First-principles data

Calculations on MgZr [Pm-3m] with a learned potential, harmonic, at constant volume, on a structure that the potential relaxed and DFT didn't yield a harmonic heat capacity at 298 K by a learned potential of 46.2 J/(mol K).
With PBEsol, quasi-harmonic to first order, at constant pressure, with the electrons' part, if any, we obtain for YB4 [P4/mbm] a molar heat capacity C<sub>p</sub> at 300 K using the PBEsol functional of 73.5 J/(mol K).
With PET-OMAD-S (machine-learned potential), we obtain for RuCuAl [F-43m] a lowest optical phonon frequency at Γ (imaginary shown as negative) of 223.5 1/cm, an average linear thermal expansion coefficient at 300 K of 11.12 ppm/°C, a thermodynamic Grüneisen parameter γ<sub>th</sub> at 300 K of 2.077, a heat capacity at constant pressure (300 K) of 69.99 J/(mol K) and an absolute entropy at 298.15 K of 98.19 J/(mol K).
Calculations on RhZr3Te3 [P63/m] with a learned potential, quasi-harmonic to first order, at constant pressure, on a structure that the potential relaxed and DFT didn't yield a MLIP-predicted specific heat at constant pressure at 300 K of 169.4 J/(mol K).
With PET-OMAD-S (machine-learned potential), we obtain for α-Ca an average linear thermal expansion coefficient at 300 K of 20.97 ppm/°C, a thermodynamic Grüneisen parameter γ<sub>th</sub> at 300 K of 1.117, a heat capacity at constant pressure (300 K) of 24.82 J/(mol K) and an absolute entropy at 298.15 K of 41.72 J/(mol K). Experiment gives it a linear thermal expansion coefficient of 22.3 10⁻⁶/K (273 to 673 K), a Grüneisen parameter of 1.14 (fcc), a heat capacity of 25.9 J/(mol K) (298 K) and a standard entropy of 41.6 J/(mol K) (fcc, 298 K).
Calculations on Heusler YCu2In [Fm-3m] with PBEsol yield a lowest optical phonon frequency at Γ (imaginary shown as negative) of 107.6 1/cm, an average linear thermal expansion coefficient at 300 K of 15.88 ppm/°C, a thermodynamic Grüneisen parameter γ<sub>th</sub> at 300 K of 2.007, a heat capacity at constant pressure (300 K) of 100.28 J/(mol K) and an absolute entropy at 298.15 K of 160.36 J/(mol K).
With PBEsol, harmonic, at constant volume, we obtain for AlMgNaF<sub>6</sub> [Imma] a harmonic C<sub>v</sub>(298 K) from PBEsol of 181.8 J/(mol K).
Calculations on chalcopyrite Al<sub>0.5</sub>Ga<sub>0.5</sub>N with PET-OMAD-S (machine-learned potential) yield a lowest optical phonon frequency at Γ (imaginary shown as negative) of 206.8 1/cm, an average linear thermal expansion coefficient at 300 K of 3.529 ppm/°C, a thermodynamic Grüneisen parameter γ<sub>th</sub> at 300 K of 0.784, a heat capacity at constant pressure (300 K) of 33.44 J/(mol K) and an absolute entropy at 298.15 K of 27.62 J/(mol K).
Calculations on Pt<sub>6</sub>Li<sub>5</sub>P<sub>6</sub> [Im-3m] with PBEsol, quasi-harmonic to first order, at constant pressure, with the electrons' part, if any yield a molar heat capacity C<sub>p</sub> at 300 K using the PBEsol functional of 389 J/(mol K).
Calculations on B1 PbSe with LDA yield an average linear thermal expansion coefficient at 300 K of 17.02 ppm/°C, a thermodynamic Grüneisen parameter γ<sub>th</sub> at 300 K of 2.090, a heat capacity at constant pressure (300 K) of 50.62 J/(mol K) and an absolute entropy at 298.15 K of 98.30 J/(mol K). When it is measured, the linear thermal expansion coefficient is 19.4 10⁻⁶/K (cubic, 300 K), the Grüneisen parameter is 2 (powder, 298 K, thermodynamic), the heat capacity is 50 J/(mol K) (rock salt, ceramic, 295 K, PPMS calorimetry) and the standard entropy is 102.5 J/(mol K) (298 K).
With a learned potential, harmonic, at constant volume, on a structure that the potential relaxed and DFT didn't, we obtain for WTaH<sub>3</sub> [P4/nmm] (element: H) a harmonic heat capacity at 298 K by a learned potential of 54.0 J/(mol K).
Calculations on Pr4Sc3Rh5O18 [P21/c] with a learned potential, harmonic, on a structure that the potential relaxed and DFT didn't yield an edge ratio ν<sub>high</sub>/ν<sub>low</sub> of the lowest-lying vibrational band gap predicted by an ML potential (1 for a gapless spectrum) of 1, an E<sub>ZP</sub> (ML potential) of 65.8 meV atom⁻¹ and a MLIP vibrational entropy S<sub>vib</sub> at 298 K of 585 J/(mol K).